DFT (r2SCAN) run on Ni2GeSi (space group P21/m) finished: electron phonon coupling lambda = 0.23, three lowest branches share of lambda = 25 %, superconducting temperature = 0.00 K, superconducting temperature anisotropic = 0.00 K, Sommerfeld coefficient with phonon enhancement = 3.1 mJ/(K² mol of formula units), states of both spins at Fermi level = 0.27 per eV per atom
DFT (r2SCAN) run on Nb8Ge (niobium germanide) (space group Fmmm) finished: electron phonon coupling lambda = 0.83, three lowest branches share of lambda = 32 %, superconducting temperature = 6.4 K, superconducting temperature anisotropic = 6.4 K, superconducting temperature by McMillan's formula = 6.8 K, superconducting temperature by Allen and Dynes formula = 7.0 K
PBEsol with spin–orbit coupling run on high-temperature LaIr2Si2 finished: electron phonon coupling lambda = 0.50, three lowest branches share of lambda = 32 %, superconducting temperature = 1.0 K, superconducting temperature anisotropic = 1.1 K, superconducting temperature by McMillan's formula = 1.2 K, superconducting temperature by Allen and Dynes formula = 1.2 K [measured: superconducting temperature 1.56 K]
DFT (r2SCAN) run on Sr-Mg-Pd compound SrMg2Pd (space group Cmcm) finished: electron phonon coupling lambda = 0.32, three lowest branches share of lambda = 25 %, superconducting temperature = 0.00 K, superconducting temperature anisotropic = 0.00 K, Sommerfeld coefficient with phonon enhancement = 7.3 mJ/(K² mol of formula units), states of both spins at Fermi level = 0.59 per eV per atom
DFT (r2SCAN) run on La5Sb3Br (space group P63/mcm) finished: electron phonon coupling lambda = 0.35, three lowest branches share of lambda = 5 %, superconducting temperature = 0.00 K, superconducting temperature anisotropic = 0.00 K, Sommerfeld coefficient with phonon enhancement = 17 mJ/(K² mol of formula units), states of both spins at Fermi level = 0.61 per eV per atom
DFT (r2SCAN) run on CaNiGa2 (space group Cmcm) finished: electron phonon coupling lambda = 0.39, three lowest branches share of lambda = 31 %, superconducting temperature = 0.23 K, superconducting temperature anisotropic = 0.26 K, superconducting temperature by McMillan's formula = 0.27 K, superconducting temperature by Allen and Dynes formula = 0.27 K
PBEsol with spin–orbit coupling run on AuCu3-type LaTl3 finished: electron phonon coupling lambda = 0.67, three lowest branches share of lambda = 29 %, superconducting temperature = 1.9 K, superconducting temperature anisotropic = 1.9 K, superconducting temperature by McMillan's formula = 2.0 K, superconducting temperature by Allen and Dynes formula = 2.1 K [measured: superconducting temperature 1.57 K (Cu3Au type)]
DFT (r2SCAN) run on Er-Ni-Al compound Er3Ni6Al2 (space group Im-3m) finished: electron phonon coupling lambda = 0.32, three lowest branches share of lambda = 6 %, superconducting temperature without 4f moments = 0.00 K, superconducting temperature anisotropic without 4f moments = 0.00 K, Sommerfeld coefficient with phonon enhancement = 18 mJ/(K² mol of formula units), states of both spins at Fermi level = 0.52 per eV per atom